DFT results

Q: What does r2SCAN meta-GGA give for WMnN2 (Pbcm)?
A: The volumetric mass density is 10.91 g/cc and the atomisation energy per atom is 5.82 eV atom⁻¹.

Q: What does r2SCAN meta-GGA give for Zn2Pd3Sc4 (C2/m)?
A: The 3d orbital population per Sc atom (occupied states) is 1.9, the centroid of the occupied Sc 3d PDOS (E_F = 0) is -1.94 eV, the 4d orbital population per Pd atom (occupied states) is 9.3, the centroid of the occupied Pd 4d PDOS (E_F = 0) is -3.55 eV, the 3d orbital population per Zn atom (occupied states) is 9.9 and the centroid of the occupied Zn 3d PDOS (E_F = 0) is -7.33 eV.

Q: What does r2SCAN with HSE06 band edges give for N on S's site in TbHo3S6 (P21/m) (site 2e at 0.4 0.25 0.56, in the growth that favours it most) (remark: further charges may be stable)?
A: The defect formation energy at the valence band maximum (q = +1) is 2.79 eV, the defect formation energy at the valence band maximum (q = 0) is 1.99 eV and the defect formation energy at the valence band maximum (q = -1) is 2.28 eV.

Q: What does r2SCAN meta-GGA give for Bi2Sr2O7 (Imma) (under uniaxial strain of -0.8% in the [001] direction)?
A: The lowest zone-centre optic mode frequency (negative when imaginary) is 55.67 cm^-1.

Q: What does r2SCAN meta-GGA give for Al3BC3 (P63cm)?
A: The n-type DOS effective mass is 1.4 m_0, the CB effective density of states at room temperature is 4.3e+19 cm⁻³, the CB1–CB2 separation is 0.21 eV, the hole mass is 1.3 m_0, the valence band DOS mass is 2.8 m_0 and the 300 K effective density of valence-band states N_V is 1.2e+20 cm⁻³.

Q: What does r2SCAN meta-GGA give for Al2ZnCu (R-3m)?
A: The hyperbolic window width is 0.00 eV and the average interband dielectric loss factor ε″ over the 800–2500 nm band is 62.

Q: What does r2SCAN+SOC give for Nb2MoCo (P4/mmm)?
A: The μ₀M_spin is 0.24 T.

Task: estimate the r2SCAN meta-GGA result for Sn3Ga3In (R-3).
Answer: 5s orbital population per In atom (occupied states) 1.2, centroid of the occupied In 5s PDOS (E_F = 0) -4.91 eV, 5p orbital population per In atom (occupied states) 1.7, centroid of the occupied In 5p PDOS (E_F = 0) -3.81 eV, 4s orbital population per Ga atom (occupied states) 1.2 and centroid of the occupied Ga 4s PDOS (E_F = 0) -5.84 eV

Task: estimate the r2SCAN meta-GGA result for Al3GaIn3As7 (R3m).
Answer: hole effective mass (harmonic mean over directions) 0.184 m_0

Task: estimate the DFT (PBEsol) result for CsIrTe2 (R-3m) (+2.25% uniaxial strain along [0001]) (remark: without LO-TO splitting).
Answer: highest-frequency Γ mode without LO–TO splitting 177 cm^-1

Q: What does r2SCAN meta-GGA give for B2 CoFe?
A: The magnetic moment is 2.41 μB per atom.
When it is measured, the net moment is 2.42 μB/atom (at room temperature, by vibrating sample magnetometry, on an annealed powder).

Q: What does r2SCAN meta-GGA give for PbNa2GeTe3Se (Cm)?
A: The hole effective mass (harmonic mean over directions) is 0.503 m_0, the highest Gamma-point phonon wavenumber of the calculated cell is 259.3 cm^-1 and the E_mix (ref. Na2PbGeSe4 and Na2PbGeTe4, both Cm) is -5.993 meV/atom.

Q: What does r2SCAN meta-GGA give for the (111) surface of LiMnTiO4 (C2/c)?
A: The γ_surf is 0.97 J m-2.

Q: What does r2SCAN+rVV10 give for a nickel dopant on a vanadium site (Ni_V) in alpha-VSr2O4 (1 out of 5)?
A: The average DOS within approximately ±0.4 eV of the Fermi level is 0.176 states/eV per atom, the spin polarization near the Fermi level is 93.88 %, the net spin magnetic moment per cell is 4 μ_B and the largest atomic spin magnetic moment is 1.631 μ_B.

Task: estimate the r2SCAN+rVV10 result for Zn2BaAs2 (Fddd).
Answer: n-type DOS effective mass 0.38 m_0, CB effective density of states at room temperature 6e+18 cm⁻³, CB1–CB2 separation 0.86 eV, hole mass 0.47 m_0, valence band DOS mass 0.72 m_0 and 300 K effective density of valence-band states N_V 1.5e+19 cm⁻³

Task: estimate the DFT (PBEsol) result for Ba2SiS4 (Ama2).
Answer: electron effective mass 0.87 m_0

Q: What does SOGGA11 give for CrP (I41md)?
A: The average DOS within approximately ±0.2 eV of the Fermi level is 1.085 states/eV per atom and the average v_F is 2.015 10⁵ m/s.

Q: What does r2SCAN meta-GGA give for SnCuRhMn (F-43m)?
A: The bulk modulus K is 147 GPa.

Task: estimate the r2SCAN+U result for MnFrHP3O10 (C2).
Answer: abs(m_spin) on Mn (SOC) 3.36 μ_B

Q: What does r2SCAN meta-GGA give for TaHf3Sc3N8 (R-3m)?
A: The average Sc Bader charge is 1.83 e, the average Hf Bader charge is 2.26 e, the average Ta Bader charge is 2.50 e and the average N Bader charge is -1.85 e.

Q: What does r2SCAN+U give for BaCu8Mg2V6O26 (Pm)?
A: The 2p orbital population per O atom (occupied states) is 5.0 and the barycentre of the filled part of the O 2p band referenced to the valence band edge E_v is -2.96 eV.

Task: estimate the rev-vdW-DF2 result for V6PdPt (P-4m2) (2 + 2 superlattice).
Answer: theoretical E_gap 0.00 eV

Task: estimate the r2SCAN meta-GGA result for RuRb2Br2F4 (P-1).
Answer: formation enthalpy -2.10 eV atom⁻¹

Task: estimate the HSE06 hybrid DFT result for carbon on a lattice site paired with indium on a lattice site (C_Si–In_Si) in diamond cubic Si.
Answer: binding energy for C_Si^0 + In_Si^0 ⇌ (C_Si-In_Si)^0 (energy cost of separating the pair) 0.66 eV and binding energy for C_Si^0 + In_Si^-1 ⇌ (C_Si-In_Si)^-1 (energy cost of separating the pair) 0.69 eV